Simulation summary

* KTlAgF6 in C2: r2SCAN meta-GGA net magnetic moment 0.11 μB/atom
* ZrNb2Ga4 in I4/mmm: r2SCAN meta-GGA volume 17.1 Å³/atom
* alpha-AgSbS2 in C2/c, Ag 3d core level, reference: silver, in space group 225: r2SCAN meta-GGA binding energy from the valence band top 367.38 eV, binding energy shift -0.92 eV, initial state part of the shift -1.78 eV, screening part of the shift 0.86 eV
* TiTa3Mn8 in P3m1: r2SCAN meta-GGA states at the Fermi level per eV per atom of its element (Ti 3d) 0.94, states at the Fermi level per eV per atom of its element (Ta 5d) 0.91, states at the Fermi level per eV per atom of its element (Mn 3d) 0.54
* Li2FeV(PO4)2F2 in P-1: r2SCAN+U field gradient Vzz (Li) 0.113 ×10²¹ V/m², field gradient's asymmetry (Li) 0.47, quadrupole coupling size (Li) 0.110 MHz, highest NQR line (Li) 0.057 MHz, field gradient Vzz (Fe) 5.76 ×10²¹ V/m², field gradient's asymmetry (Fe) 0.39
* Cs3Pb2I2Br5 in I4/mmm: r2SCAN meta-GGA r2SCAN gap without the coupling 2.28 eV
* TiTaCrCo in F-43m: r2SCAN meta-GGA permittivity at 633 nm (ε1) 5.9, permittivity at 633 nm (ε2) 29
* a-Si18Te20.5Se61.5: r2SCAN+D3 (remark: a learned potential made the glass) formation energy -0.172 eV/atom
* Cu4GaAl in C2/m: r2SCAN meta-GGA width of hyperbolic range 0.00 eV, mean interband ε2 from 800 to 2500 nm 24
* Cu2Ag7 in I4/mmm: r2SCAN meta-GGA formation energy 0.04 eV/atom
* Zn2Sn2As3N in C2, tin-on-zinc antisite defect (SnZn): HSE06 hybrid DFT (remark: further charges may be stable) transition level above valence band (+2/+1) 0.27 eV, transition level below conduction band (+2/+1) 0.01 eV, transition level above valence band (+1/0) 0.28 eV, transition level below conduction band (+1/0) 0.00 eV
* MoP2(010)/Cu(111), coincidence cell 3: r2SCAN+rVV10 work of separation 2.25 J/m², shortest distance across 2.17 Å, contact potential -0.0401 eV
* RhPdPt2 in R-3m: r2SCAN meta-GGA site moments (Rh) 1.12 μB, site moments (Pd) 0.36 μB, site moments (Pt) 0.43 μB
* Al3SbTe3 in P-3m1: HSE06 hybrid DFT calculated band gap 1.81 eV
* CsPo in Pbam: r2SCAN+SOC calculated band gap 0.69 eV
* YPtAg in Cmcm: DFT (PBEsol) density of states within about 0.2 eV of the Fermi level 0.452 states/eV per atom, shear modulus (Hill average) 38.68 GPa, Young's modulus (Hill average) 104.6 GPa, Drude plasma energy (mean over directions) 4.154 eV, resistivity times mean free path, ρλ (mean over directions) 18.16 10⁻¹⁶ Ω m², Poisson's ratio (Hill average) 0.352
* Ba2IrO4 in I4/mmm, +1.2% [100]/[001] shear strain: DFT (PBEsol) lowest optical phonon at the zone centre (negative if imaginary) 94.80 cm⁻¹
* Sc2Pd4GeSi in Amm2: r2SCAN meta-GGA unscreened plasma energy of free electrons 3.80 eV, least unscreened plasma energy over polarisations 2.76 eV, lowest plasmon 14.93 eV, sunlight absorbed by an opaque piece 46 %, daylight through a 10 nm film 26 %, width of hyperbolic range 0.00 eV
* Ag2MgMnO4 in P2/m, T/K = 300: r2SCAN+U lattice thermal conductivity 25 W/(m K), isotopically pure lattice thermal conductivity 26 W/(m K), lattice thermal conductivity in 100 nm grains 15 W/(m K), lattice thermal diffusivity 9.4 mm²/s, isochoric heat capacity 2.69 MJ/(m³ K), heat capacity weighted anharmonic linewidth percent of frequency 0.77
* LiAgMgBr4 in Imma: r2SCAN+rVV10 energy above hull 29 meV/atom, cohesive energy 3.12 eV/atom, density 4.25 g/cm³
* MgZn4Se5 in P3m1, at 300 K: r2SCAN meta-GGA cubic forces at classical thermal displacements percent of harmonic 22, four phonon percent of heat carrying phonons scattering 15
* K2WBr4Cl2 in C2/m: r2SCAN+U+rVV10 energy above hull 1 meV/atom, density 4.13 g/cm³
* Mg3La3AuIn2 in P-62m, (10-10) surface, 13.3 Å slab: HSE03 work function 2.93 eV
* CaVO3 in P-1: GW (G0W0@HSE06) calculated band gap 1.48 eV
* LaTa3O9 in P21/m: r2SCAN meta-GGA volume 13.2 Å³/atom; vs measured: LaTa3O9 (Pnma): volume = 12.11 Å³/atom (diffraction)
* monolayer α-In2Se3 (octahedral In down) contacted by Td-MoTe2: r2SCAN+rVV10 with HSE06 band edges (remark: this method failed a lab check: a barrier's change between two contacts, against spectra) electron barrier -0.18 eV, hole barrier 1.718 eV
* CsMnRhAs2 in I-4m2: r2SCAN meta-GGA net magnetic moment 0.39 μB/atom
* SrPb2MnCl8 in P2/m: r2SCAN+U+rVV10 net magnetic moment 0.00 μB/atom
* In4Sn3O12 in P1: r2SCAN meta-GGA elastic constant (C45) -16.8 GPa, elastic constant (C46) -8.5 GPa, elastic constant (C56) -2.8 GPa
* CdAlGeAs3 in P4/nmm: r2SCAN+rVV10 formation energy -0.02 eV/atom
* amorphous 61.1SnO2·24.3Al2O3·14.6In2O3: r2SCAN+rVV10 (remark: a learned potential made the glass; this method failed its lab check; its conductivities tend to be low) Allen-Feldman thermal conductivity at 300 K 0.790 W/(m K), thermal diffusivity at 300 K 0.325 mm²/s
* junction between In0.4375Al0.5625As and In0.625Ga0.375P on a (001) In0.9375Ga0.0625P substrate: HSE06 + spin-orbit coupling electron barrier from the first layer into the second -0.203 eV, hole barrier from the first layer into the second 0.027 eV, calculated first layer's gap 1.577 eV, calculated second layer's gap 1.401 eV